Task: estimate the AFQMC on the volume (with the RPA's size correction) result for ZrGeO4 in I4_1/a.
Answer: bulk modulus by AFQMC 240 GPa, volume by AFQMC 10.39 Å³ per atom and correction by AFQMC to the volume -0.9 %
As measured, ZrGeO4 (I41/a) has a bulk modulus of 238 GPa and a volume of 10.41 Å³/atom (diffraction).